Calculated properties

r2SCAN+rVV10 predicts that hexagonal LiAl2O6H6Br has a m_e* in the ab plane of 0.47 mₑ and an electron effective mass along [001] of 0.57 mₑ. SevenNet-l3i5 (machine-learned potential) predicts that AlRe5 in Cmmm has a cell volume per atom of 15.0 Å³ per atom. TM predicts that Ag2CuPCl6 in R3 (remark: doubtful: it includes the strain energy of another functional's geometry) has a heat of formation of -0.47 eV atom⁻¹. DFT-r2SCAN gives YMnNi2 in R-3m a magnetic moment of 0.00 μB/atom. vdW-DF-cx predicts that monoclinic lithium metaborate has a cell volume per atom of 9.3 Å³ per atom. Experimentally, it has a volume of 9.26 Å³/atom (diffraction). DFT-r2SCAN gives CeK2As2O6 in P-3m1 a V_zz(As) of -24.5 ×10²¹ V/m², an electric field gradient asymmetry η at the arsenic nucleus of 0.00, an absolute value of eQV_zz/h at the arsenic nucleus of 185 MHz, a highest nuclear quadrupole resonance frequency of arsenic of 92.3 MHz, a V_zz(O) of 9.29 ×10²¹ V/m² and an electric field gradient asymmetry η at the oxygen nucleus of 0.12. DFT-r2SCAN predicts that sulvanite-type NbCu3Te4 has a minimum optical phonon frequency ω_min at the Γ point (imaginary modes negative) of 66.15 1/cm, a κ_l,avg (300 K) of 5.024 W/(m K) and a mean κ_lat of the monoisotopic crystal at room temperature of 5.111 W/(m K). DFT-HSE06 gives the (01-15) BaNi3V2O10H2 surface in R-3m (terminated by half a layer of Ni, with 2 O and O beneath, from the bulk band edges) a surface ionization potential of 6.59 eV. DFT-HSE06 predicts that CuLu2O4 in Cmce has a calculated E_gap of 0.00 eV. r2SCAN+rVV10 shifted to the HSE06 gap gives C12H14Cl2N2O8 in P-1 a long-wavelength index of refraction of 1.68, a high-frequency dielectric constant of 2.82, a n(589 nm) of 1.71, an optical anisotropy Δn in the long-wavelength limit of 0.228, a birefringence (λ = 589 nm) of 0.251 and an Abbe number V_d of 34. r2SCAN+U+rVV10 gives Fe2MgBr8 in C2/m an average electron effective mass of 14.00 mₑ. DFT-HSE06 gives ZnMoO4 in P2/c (+1.5% uniaxial strain along [001]) a minimum optical phonon frequency ω_min at the Γ point (imaginary modes negative) of 78.54 1/cm. DFT-r2SCAN predicts that Au3Pd2Mg3 in Pmmm has a calculated band gap in the presence of spin-orbit coupling of 0.00 eV. DFT-r2SCAN predicts that Sn4La4ZnMg3 in C2/m has a heat of formation of -0.67 eV atom⁻¹. r2SCAN+rVV10 predicts that a-Si0.48Al0.4Ca0.12O1.42N0.18 (remark: a learned potential made the glass) has a ρ of 2.754 g/cm³, an elastic modulus (E) of 104.362 GPa, a mean cation coordination number of 4.361, a bond length averaged over all bonds of 1.837 Å and a ΔE_f of -2.875 eV atom⁻¹. DFT-r2SCAN gives Pt4Ca2Ge3As in P-4m2 a V_zz(Ca) of -0.52 ×10²¹ V/m², an electric field gradient asymmetry η at the calcium nucleus of 0.85, an absolute value of eQV_zz/h at the calcium nucleus of 0.513 MHz, a highest nuclear quadrupole resonance frequency of calcium of 0.101 MHz, a V_zz(As) of -7.75 ×10²¹ V/m² and an electric field gradient asymmetry η at the arsenic nucleus of 0.00. r2SCAN+rVV10 gives Sb2Se in C2/m an absorption cross section per unit volume of a small sphere in water from 400 to 700 nm of 14 μm²/μm³ and an absorption cross section per unit volume of a small sphere in water from 700 to 1350 nm of 5.3 μm²/μm³. a dielectric-dependent hybrid + spin-orbit coupling predicts that a β-Al0.25In0.25Ga1.5O3/β-AlGaO3 heterostructure, (001) orientation, at the in-plane lattice constant of β-Ga2O3 (remark: this method failed a lab check: barrier for holes) has a valence-band offset (β-Al0.25In0.25Ga1.5O3 minus β-AlGaO3) of 0.142 eV. DFT-r2SCAN predicts that InAg2PtBa8 in P2/m has an electronic DOS at the Fermi energy of 0.95 per eV per atom. r2SCAN-L gives vanadium pentafluoride in Cc (external pressure of 1.5 GPa) a calculated E_gap of 3.41 eV. DFT-HSE06 gives Ti2Nb2TaN5 in P3m1 (in the TaNb2V2N5 lattice) a density of electronic states g(E) within roughly 0.2 eV on either side of the Fermi level of 0.326 states/eV per atom. r2SCAN + spin-orbit coupling gives BiLa3Rb4S8 in R-3m a SOC-induced valence-band spin splitting of 0.00 meV, a valence-band spin-splitting constant of 0.00 eV Å, a spin splitting Δ_CB of 0.00 meV and a conduction band spin splitting parameter α_c of 0.00 eV Å. SG4 gives Be2HgTe3 in Imm2 a heat of formation of -0.22 eV atom⁻¹. r2SCAN+rVV10 gives Pt5IrSe12 in C2/m a platinum 5d occupation number per atom of 8.4, a platinum 5d band centre (filled states only, Fermi level at zero) of -4.08 eV, an iridium 5d occupation number per atom of 7.7, an iridium 5d band centre (filled states only, Fermi level at zero) of -2.58 eV, a selenium 4p occupation number per atom of 4.3 and a selenium 4p band centre (filled states only, Fermi level at zero) of -3.57 eV. DFT-r2SCAN predicts that Au2RhHf in P4/nmm has a wavelength at the reflectance minimum of 620 nm and a reflectance at the dip minimum of 45 %. r2SCAN+rVV10 predicts that C15H14Cl2FNO3 in P-1 has an energy above the convex hull of 298 meV/atom, a cohesive energy per atom of 4.84 eV atom⁻¹ and a mass density of 1.55 g/cm³. DFT-HSE06 gives Sr3MnSnO7 in I4mm a high-frequency dielectric constant of 4.69, a refractive index (RI) of 2.17, a n_max − n_min of 0.146, a reflectance in the transparent region below the gap of 0.136 and an electronic contribution to the polarizability of 20.9 Å³ per formula unit. r2SCAN+rVV10 gives MoP2 (021) covered by LaPt2 (100) an interfacial work of separation of 2.47 J/m2, a shortest film–substrate distance of 2.21 Å and a contact potential difference of -0.79 eV. DFT-r2SCAN predicts that AgRhMg2 in P4/mmm has a wavelength at the reflectance minimum of 420 nm and a reflectance at the dip minimum of 45 %. DFT-r2SCAN predicts that Al5IrCo4 in P4/mmm (remark: metallic, and in good metals electrons carry most of the heat) has a B/G of 1.50, a longitudinal wave velocity of 6.85 km/s, a v_t of 4.07 km/s, an average sound velocity of 4.51 km/s, a Θ_D of 589 K and an amorphous limit of the lattice thermal conductivity of 1.6 W/(m K). DFT-r2SCAN predicts that Li6H4O in Cmcm has a ⟨V_Bader⟩(Li) of 3.3 Å³, a ⟨V_Bader⟩(O) of 18.6 Å³ and a ⟨V_Bader⟩(H) of 13.0 Å³. Ziman's formula (on r2SCAN's electron-phonon coupling, with PBEsol's spin-orbit correction) predicts that Re4NbTa5 in P4/mmm (spin-orbit: if heavy) has a temperature coefficient of the phonon-limited resistivity at room temperature (r2SCAN, with any spin-orbit correction) of 0.368 % per K.